Task: estimate the DFT (r2SCAN) result for orthorhombic intermetallic La6Ga2Sn in Immm, #71.
Answer: computed VBM–CBM gap 0.00 eV

Q: What does r2SCANh give for monoclinic SnHgAg2TeSe3 in Cm, #8?
A: The computed VBM–CBM gap is 0.31 eV.

Task: estimate the PBE0 result for NdScO3 in Pnma (remark: 4f levels left out).
Answer: computed VBM–CBM gap 6.93 eV
Measurements on NdScO3 (Pnma) find a band gap of 5.52 eV (film, ellipsometry).

Task: estimate the hybrid DFT (HSE06) result for trigonal ordered SnPbS0.5Se1.5 in P3m1, #156 (at 3 GPa).
Answer: computed VBM–CBM gap 0.93 eV